RbCaTaO₄ (space group R3̄, no. 148) | r²SCAN | computed lowest direct bandgap 4.76 eV
LiGaGe (space group P6₃mc, no. 186) | PBE+D3(BJ) | V/N 17.0 Å3/atom [expt.: volume = 17.07 Å³/atom (diffraction)]
Ge with 30% Si, doped with 10^15.2 cm⁻³ Ga, grown at 700 °C with 10^−2 bar of hydrogen, annealed at 675 °C | VASP (PBEsol) (remark: an upper limit) | log10 of the compensating charge density in e/cm³ 12
ordered In₀.₅Al₀.₅P (space group P3m1, no. 156), in the GaAlP₂ lattice | PET-MAD-S 1.6+D3(BJ) (machine-learned potential) (remark: without LO-TO splitting) | highest Γ-point phonon frequency 494 cm-1
NH₄Cl (ammonium chloride) (space group P4/nmm, no. 129) | PBE | formation energy with respect to competing phases -222 meV per atom
CuGaSeS (space group I2₁2₁2₁, no. 24) | strained cells' levels (r²SCAN, without spin-orbit coupling) | hole deformation potential Ξ_h 1.8 eV
Hg₉O (space group R3̄m, no. 166) | r²SCAN+rVV10 | mass density 13.07 g/cm3 | formation energy with respect to competing phases 59 meV per atom | cohesive energy 0.99 eV/atom | density of states at the Fermi energy 0.29 per eV per atom
Na₂NbSbO₆ (space group P2₁/c, no. 14) | r²SCAN | ΔE_f -2.25 eV/atom